| formula | symmetry | case | lab value | theory | remark | result |
|---|---|---|---|---|---|---|
| CoTeBr | C2/m | neutral native cobalt interstitial, calculated in a cell of 36 atoms | - | r2SCAN+rVV10 | doubtful | maximum host-atom displacement Δr_max 0.133 Å |
| K3VO3S | P21/m | small hole polaron | - | r2SCAN | - | self-trapping energy 0.51 eV; trap level above the valence band edge 1.16 eV; lattice distortion energy 0.65 eV; hopping barrier 0.06 eV |
| Ti2RhIr5 | Pbam | - | - | r2SCAN | - | ρλ along the worst axis 9.49 ×10⁻¹⁶ Ω m² |
| RbVWO6 | P312 | - | - | r2SCAN shifted to the HSE06 gap | - | energy at which direct absorption first reaches 1 per micrometre 3.38 eV; calculated offset of the absorption onset above the band gap 0.27 eV; energy at which direct absorption first reaches 10 per micrometre 3.94 eV; coefficient of direct absorption for 589 nm light 0.00 per μm; limiting efficiency of a 0.5-micrometre-thick solar cell based on the direct absorption spectrum 1.6 % |
| scheelite-type BaWO4 | I41/a | under biaxial strain of -3% in the (001) plane | - | evGW0@r2SCAN | - | calculated band gap Eg 7.3 eV |
| LaMnRuSi2 | I-4m2 | - | - | r2SCAN | - | magnetic moment per atom 0.5 Bohr magnetons per atom |
| Cs2AmCl6 | I4/mmm | - | - | r2SCAN+rVV10 | - | unsigned on-site spin magnetic moment (Am, w/ SOC) 4.84 μ_B; total ms (with SOC) 4.85 μB per formula unit |
| Ti2MnB2 | P4/mbm | - | - | r2SCAN | - | volume per atom 10 A^3/atom |
| 4H-SiC | P63mc | S on C's site next to interstitial H | - | r2SCAN | S_C–H_i(+3) is lower with its parts further apart | transition level (+/3+) above Ev 0.13 eV |
| Dy2VO5 | P21/c | - | - | r2SCAN+U | - | number of electrons in occupied 5d states per Dy atom 1.2; normalized first moment of the occupied Dy 5d projected density of states about the VBM -4.47 eV; number of electrons in occupied 3d states per V atom 3.0; normalized first moment of the occupied V 3d projected density of states about the VBM -3.98 eV; number of electrons in occupied 2p states per O atom 4.9; normalized first moment of the occupied O 2p projected density of states about the VBM -3.95 eV |
| Ca2Sc2Sb2O | I4/mmm | - | - | r2SCAN | - | Vzz at the O nucleus 1.68 ×10²¹ V/m²; asymmetry parameter η of the O EFG tensor 0.33; magnitude of the O quadrupole coupling constant 1.04 MHz; O NQR frequency ν_NQR (highest line) 0.305 MHz |
| Cs2GeCl6 | Fm-3m | calculated at 300 K | - | r2SCAN+rVV10 | - | median free path ℓ of the phonons that carry heat 12 nm; median heat-carrier speed 1.5 km/s; median heat-carrier lifetime 7.1 ps |
| SrAu2Al2 | P4/nmm | - | - | PBEsol+SOC | - | Tc (μ* = 0.10) 1.1 K; Tc (μ* = 0.16) 0.34 K |
| (Bi0.896Sb0.104)2S3 | Pnma | random substitutional alloy | - | r2SCAN+rVV10 | - | volume per atom 25 A^3/atom |
| CsTl2OsCl8 | P2/m | - | - | r2SCAN+rVV10 | - | energy separation to the next valence band of the same spin 0.07 eV |
| C14H34N4O4 | P-1 | - | - | r2SCAN+rVV10 | - | stiffness coefficient c11 46.1 GPa; stiffness coefficient c12 18.5 GPa; stiffness coefficient c13 10.2 GPa; stiffness coefficient c22 40.4 GPa; stiffness coefficient c23 16.9 GPa; stiffness coefficient c33 20.6 GPa |
| TiIr1.5Zn1.5 | Pm-3m | random substitutional alloy | - | r2SCAN | - | volume per atom 14 A^3/atom |
| RbKNaSb | P63mc | - | - | PET-OMAD-S (machine-learned potential) | - | volume per atom 38 A^3/atom |
| Mg7S3Te4 | Imm2 | - | - | r2SCAN | - | lowest optical-branch frequency at the BZ center (negative for an imaginary mode) 34.43 cm-1 |
| SrPd2B2C | I4/mmm | - | - | r2SCAN | - | Sr-4d N(EF) per eV per Sr atom 0.24; Pd-4d N(EF) per eV per Pd atom 0.25; B-2p N(EF) per eV per B atom 0.21; C-2p N(EF) per eV per C atom 0.056 |
| Au3Sn4SiP6 | I-42m | - | - | r2SCAN+rVV10 | - | formation energy per atom -0.1 eV per atom |
| La6Si2ON | Fm-3m | - | - | r2SCAN | - | number of electrons in occupied 2p states per O atom 4.6; mean energy of the filled oxygen 2p states measured from the Fermi level -5.62 eV; number of electrons in occupied 2p states per N atom 3.8; mean energy of the filled nitrogen 2p states measured from the Fermi level -3.43 eV |
| A15 V3Ir | Pm-3n | - | band gap = 0 eV (A15, a metal, no gap) | PBEsol | - | calculated band gap Eg 0.0 eV |
| Ra2Cu3O4Br2 | I4/mmm | - | - | r2SCAN+U | - | saturation magnetization 0.048 T |
| substitutional O on the As site at the NiAl(001)/GaAs(001) interface | - | sheet concentration of 1.56×10¹⁴ atoms/cm² | - | r2SCAN | an idealized interface; this method failed its lab check on Si and Ge | interfacial segregation energy relative to bulk GaAs -2.03 eV; ΔφBn, doped minus clean interface 0.08 eV |
| non-crystalline SiO2–CaO (69 mol% SiO2, 31 mol% CaO) | - | - | - | r2SCAN+rVV10 | a learned potential made the glass; this method failed its lab check; its conductivities tend to be low | Allen-Feldman thermal conductivity at 300 K 0.814 W m⁻¹ K⁻¹; thermal diffusivity (300 K) 0.440 mm²/s |
| InAl3PSb3 | R3m | - | - | SevenNet-0 (machine-learned potential) | - | formation energy per atom -0.2 eV per atom |
| Ag2PbGeF8 | P2/m | - | - | HSE06 | - | calculated band gap Eg 3.8 eV |
| Zn3B7O13Cl | F-43c | - | - | r2SCAN | - | pressure derivative of the band gap 42.7 meV/GPa; calculated volume deformation potential of the band gap aV -7.38 eV; calculated rate of change of the minimum vertical gap with the natural logarithm of volume -7.38 eV; bulk modulus −V(∂P/∂V) 173 GPa |
| Fe4Co4SiGe3 | Pm | - | - | r2SCAN | - | formation energy per atom -0.1 eV per atom |
| C40 CrSi2 | P6222 | interstitial H | - | r2SCAN with HSE06 band edges | - | zero-phonon line energy E_ZPL for capture of a hole by the defect with charge 0 0.94 eV; relaxation energy for hole capture in charge state 0 0.17 eV; Eem (radiative h⁺ capture, initial charge 0) 0.77 eV; emission FWHM at 300 K for hole capture in charge state 0 0.25 eV |
| AlSiP3 | Pnma | - | volume = 17.61 Å³/atom (diffraction) | r2SCAN | - | volume per atom 18 A^3/atom |